Calculated properties

compound & space group & case & functional & V/N [Å3/atom] & measured \\
\hline
Rb2PoCl6 & I4/m & - & optB86b-vdW & 30.2 & - \\
V$_{6}$PdPt & Pm$\bar{3}$, #200 & 1 + 1 superlattice & r²SCAN & 13.7 & - \\
Ca4As2ClI & R-3m & R-3m order with 40% unlike pairs & GGA-PBEsol & 27.7 & - \\
HgPdP$_{2}$O$_{7}$ & C2/c, #15 & - & r²SCAN+rVV10 & 13.3 & - \\
Li2Mn3O7 & P-1 & - & r²SCAN & 9.8 & - \\
Ag5Se & Cmmm & - & r²SCAN & 18.1 & - \\
YAgP2 & P4/nmm & - & r²SCAN & 18.8 & - \\
ZrAu$_{3}$Al$_{2}$ & P6$_{3}$/mmc, #194 & - & r²SCAN & 17.5 & - \\
ordered Ba$_{0.25}$Sr$_{0.75}$ZrO$_{3}$ & P$\bar{4}$2m, #111 & - & GGA-PBEsol & 14.0 & - \\
delafossite CuRhO2 & R-3m & - & HSE & 11.7 & volume 11.71 Å³/atom (diffraction) \\
Tl$_{2}$HfF$_{6}$ & P$\bar{3}$m1, #164 & - & r²SCAN+rVV10 & 16.6 & - \\
MoWCo$_{3}$ & Cc, #9 & - & r²SCAN & 12.3 & - \\
Y$_{3}$Mg$_{3}$PtZn$_{2}$ & P$\bar{6}$2m, #189 & - & r²SCAN & 22.3 & - \\
MnPtTe$_{4}$ & C2/m, #12 & - & r²SCAN+rVV10 & 25.7 & - \\
ZrCO$_{4}$ & P$\bar{1}$, #2 & - & r²SCAN+rVV10 & 12.6 & - \\
Ti$_{7}$MnGe$_{4}$ & C2/m, #12 & - & r²SCAN & 15.5 & - \\